Fe2CoSn3 in Cmmm
functional: GGA-PBEsol
lowest Γ-point phonon frequency excluding acoustic modes (imaginary reported as negative): 86.42 cm^-1

monoclinic Li2FeP2O7 in P21, No. 4
functional: r²SCAN+U
energy above hull (E_hull): 13 meV/atom
D_calc: 2.92 g/cm3

Li2Tm3Ge3 in Cmcm
functional: r²SCAN
bulk modulus: 66 GPa

monoclinic copper gallium molybdenum oxide (CuGaMo2O8) in C2/c, No. 15
functional: r²SCAN
Bader volume averaged over Cu sites: 9.5 Å3
Bader volume averaged over Ga sites: 7.0 Å3
Bader volume averaged over Mo sites: 8.9 Å3
Bader volume averaged over O sites: 11.6 Å3

monoclinic sodium silver uranium telluride (Na2Ag2UTe4) in C2/m, No. 12
functional: r²SCAN+rVV10
DOS(EF) (with SOC): 0.28 per eV per atom

triclinic HgGeS3 in P-1, No. 2
functional: r²SCAN+rVV10 shifted to the HSE06 gap
principal refractive index at 589 nm (32° from b): 2.45
n (λ = 589 nm, E at 39° to c): 2.59
refractive index n at 26° from [100] (λ = 589 nm): 2.80

orthorhombic dysprosium platinum silicide (DyPtSi) in Pnma, No. 62
functional: r²SCAN
plasma energy ħω_p: 4.2 eV
Fermi-surface rms of the electron group velocity: 0.55 ×10⁶ m/s
logarithmic moment ωln of the Eliashberg function: 13 meV
coupling-weighted RMS phonon energy: 17 meV
EPC constant λ × second moment of the phonon energy ⟨ω²⟩: 150 meV²
median phonon energy weighted by α²F(ω)/ω: 12 meV

monoclinic Zr2TiNi3PdAs4 in Pm, No. 6
functional: r²SCAN with spin–orbit coupling
remark: The undoped crystal's own electrons and holes change the coefficient by 10 μV/K or more up to 10²⁰ per cm³ at 300 K, up to 10²¹ at 600 K and up to 10²¹ at 900 K, and the second set's often at heavier doping and lower temperature too. Those values, of which some even have their sign reversed, hang on the overlap, and on giving electrons and holes the same relaxation time. r2SCAN can close a real gap. HSE06 gives these bands no gap
conductivity-to-relaxation-time ratio (undoped, most conductive direction, 300 K): 25 ×10¹⁸ per Ω m s
conductivity-to-relaxation-time ratio (undoped, most conductive direction, 600 K): 31 ×10¹⁸ per Ω m s
conductivity-to-relaxation-time ratio (undoped, most conductive direction, 900 K): 37 ×10¹⁸ per Ω m s
undoped σ/τ along the second-best conducting axis at 300 K: 15 ×10¹⁸ per Ω m s
undoped σ/τ along the second-best conducting axis at 600 K: 19 ×10¹⁸ per Ω m s
undoped σ/τ along the second-best conducting axis at 900 K: 22 ×10¹⁸ per Ω m s

monoclinic Ba8Bi8HCl39 in P2, No. 3
functional: HSEsol
net magnetization: 0.00 μB/atom

tetragonal Ra2CmMoO6 in I4/mmm, No. 139
functional: r²SCAN+U
total magnetic moment: 0.00 μB per formula unit

Ru2Si3 in Pbcn
functional: rVV10
atomic volume: 14.3 Å³/atom
measured: volume 13.45 Å³/atom (diffraction)

orthorhombic intermetallic Pd3Ag2Zn in Cmmm, No. 65
functional: r²SCAN
Im ε_inter at ħω = 0.5 eV: 19
Im ε_inter at ħω = 0.75 eV: 16
Im ε_inter at ħω = 1 eV: 24
Im ε_inter at ħω = 1.25 eV: 27
Im ε_inter at ħω = 1.5 eV: 24
Im ε_inter at ħω = 2 eV: 17